Simulation summary

| Crystal | Space group | Case | Theory | Result | measured |
|---|---|---|---|---|---|
| Sr2InTaO6 | C2/m | - | r2SCAN meta-GGA | shear modulus G 71.9 GPa; Young's modulus of elasticity 188 GPa; Poisson coefficient 0.31; calculated density 7.00 g cm⁻³; hydrostatic bulk modulus 161 GPa; elastic anisotropy (universal index) 0.24 | - |
| tetragonal MgIn₄Sn₅ | P4/mmm | - | r2SCAN meta-GGA | occupation n_5p per Sn atom 2.5; normalized first moment of the occupied Sn 5p projected density of states about EF -3.01 eV | - |
| tetragonal SmPdSb₂ | P4/nmm | - | r2SCAN meta-GGA | superconducting energy gap in the absence of 4f moments 0.57 meV; superconducting gap spread without 4f moments 41 %; λL (no 4f moments) 62 nm; SC coherence length (4f electrons treated as nonmagnetic) 110 nm; electronic heat capacity coefficient renormalised by electron-phonon coupling 9.8 mJ/(K² mol of formula units); spin-summed Fermi-level DOS 0.57 per eV per atom | - |
| C40H42 | P-1 | at 1 GPa | SCC-DFTB+LJ (tight binding) | computed Eg (direct) 1.817 eV | C40H42 (P-1): optical gap = 2.47 eV (film, optical absorption onset) |
| cubic La₂SbSe | Fd3̄m | (001)-plane biaxial strain: +2.4% | LDA (VWN) | computed band-gap energy 0.0 eV | - |
| rhombohedral Sr₂SeBr₂ | R3̄m | isolated sheet, 2L | r²SCAN+D3(BJ) | cleavage energy 0.2 J/m² | - |
| monoclinic IGZO (InGaZnO₄) | P2/m | defect pair of the H interstitial and a W atom occupying an In lattice site, modeled as an ordered alloy | HSE06 hybrid DFT | transition level ε(+2/+3) measured from the VBM 2.42 eV; transition level ε(+2/+3) measured down from the CBM 0.57 eV | - |
| cubic EuRuCdH₆ | F4̄3m | - | r²SCAN+U | exchange stiffness constant Aex 0.15 pJ/m | - |
| monoclinic PTeSe₃ | P2₁/c | - | r²SCAN+rVV10 shifted to the HSE06 gap | long-wavelength index of refraction 3.01; high-frequency relative permittivity 9.08; refractive index at 589 nm 3.60; long-wavelength Δn 0.069; Δn(589 nm) 0.243; direct optical absorption onset E_onset at 1 μm⁻¹ 1.66 eV | - |
| tetragonal Ta₃Mo₄Cr | P4/mmm | - | r2SCAN meta-GGA | intraband plasma frequency 6.68 eV; RMS Fermi velocity 7.55 ×10⁵ m/s; bulk resistivity × electron mean free path 8.84 ×10⁻¹⁶ Ω m²; min. plasma freq. 5.77 eV; ωp,max 7.10 eV; ρλ product along the best axis 7.88 ×10⁻¹⁶ Ω m² | - |
| monoclinic Pb(NH₃)₂Cl₂ | C2/m | - | r²SCAN+rVV10 | electron effective mass me* along the b direction 0.34 m_e; effective mass of electrons at an angle of 23° to [101̄] 1.1 m_e; effective mass of electrons at an angle of 18° to [101] 6.1 m_e | - |
| GdBiO3 | R-3 | - | r2SCAN meta-GGA | average spin moment per Gd atom including induced moments 7 μB | - |